According to HSE06 hybrid DFT, Na2BaMgI6 (R3, No. 146) has a calculated band gap of 4.51 eV.
At the r2SCAN meta-GGA level, Bi2Si3O9 (P63/m, No. 176) (+2.4% uniaxial strain along [1-100]) shows a calculated band gap of 4.24 eV.
According to r2SCAN meta-GGA, Zr3Pd3GeSi2 (Imm2, No. 44) has a calculated band gap of 0.82 eV.
According to DFT-LDA, K3SbSe3 (R3m, No. 160) (on the lattice of K3SbTe3) has a calculated band gap of 1.88 eV.
According to r2SCAN+D3(BJ), Zr6Ga2P (P-62m, No. 189) has a calculated band gap of 0.00 eV.
At the HSE06 hybrid DFT level, KScSi (P4/nmm) shows a calculated band gap of 1.30 eV.
According to vdW-DF3-opt2, BeAg2GeO4 (I-4, No. 82) has a calculated band gap of 0.49 eV.
According to r2SCAN+rVV10, Al2SnS4 (P43212, No. 96) has a calculated band gap of 2.40 eV.
According to r2SCAN meta-GGA, Ni2PdSe4 (P-1, No. 2) has a calculated band gap of 0.00 eV.
According to HSEsol, BaInPdCd (R3m, No. 160) has a calculated band gap of 0.00 eV.
According to AM05, Lu2AlNbO7 (Cm) (+1.6% biaxial strain in the (001) plane) has a calculated band gap of 4.02 eV.
At the r2SCAN+U level, Au2ZrTiO5 (P-1, No. 2) shows a calculated band gap of 0.00 eV.
According to HSE06 hybrid DFT, K2Cu2PdSe4 (C2/m) has a calculated band gap of 0.00 eV.
According to r2SCAN meta-GGA, BaCu2Ga3 (Cmcm, No. 63) has a calculated band gap of 0.00 eV.
At the mTASK level, chalcopyrite MgSiAs2 (I-42d, No. 122) (-3% biaxial strain in the (110) plane, other dimensions held) shows a calculated band gap of 2.16 eV. When unstrained MgSiAs2 (I-42d) is measured, the optical gap is 1.83 eV (at an unstated temperature).
At the an optimally tuned hybrid with spin-orbit coupling level, NbI5 (P-1, No. 2) (on the r2SCAN+rVV10 structure) shows a calculated band gap of 1.26 eV. When NbI5 (phase not stated) is measured, the band gap is 1.0 eV.
At the HSE06 hybrid DFT level, Mg4HfN4 (I-4, No. 82) shows a calculated band gap of 2.10 eV.
According to HSE06 hybrid DFT, K2In2Te3 (C2/m, No. 12) has a calculated band gap of 1.63 eV.
According to HISS+SOC, CaTaO3 (P4/mbm, No. 127) has a calculated band gap of 0.00 eV.
According to HSE06 hybrid DFT, roquesite (CuInS2) (-3% biaxial strain in the (100) plane, other dimensions held) has a calculated band gap of 1.41 eV. As measured, unstrained CuInS2 (chalcopyrite, I-42d) has a band gap of 1.53 eV (single crystal, 300 K, spectroscopic ellipsometry).
According to HSE06 hybrid DFT, C2H10N2O8P2Zn2 (C2/c, No. 15) has a calculated band gap of 6.32 eV.
According to WC, V4InGaC2 (P-6m2) has a calculated band gap of 0.00 eV.
At the r2SCAN meta-GGA level, PbGe3SSe3 (Cm) (-0.75% uniaxial strain along [010]) shows a calculated band gap of 0.53 eV.
According to HSE06 hybrid DFT, Na3Y2TiTe6 (C2/m, No. 12) has a calculated band gap of 1.42 eV.
According to BLYP, Hg3SeTe2 (I-4m2) (-2.25% uniaxial strain along [100]) has a calculated band gap of 0.00 eV.
At the r2SCAN meta-GGA level, LaYO2 (R-3m, No. 166) (at 4.5 GPa) shows a calculated band gap of 0.00 eV.
At the HSE06 hybrid DFT level, RbAgSiBr6 (P312) shows a calculated band gap of 2.89 eV.
At the HSE06 hybrid DFT level, LaPd3P (Aea2, No. 41) shows a calculated band gap of 0.00 eV.
At the revTPSS level, BaV2O5(SeO3) (Pnma, No. 62) shows a calculated band gap of 1.95 eV. Experimentally, it has a band gap of 2.13 eV (powder, UV-vis diffuse reflectance).
According to r2SCAN meta-GGA, NaRuAlH6 (F-43m) has a calculated band gap of 0.71 eV.
According to HSE06 hybrid DFT, Ce2CuScS5 (Cmc21, No. 36) has a calculated band gap of 0.84 eV.
According to PBE0, smithsonite (ZnCO3) has a calculated band gap of 6.59 eV.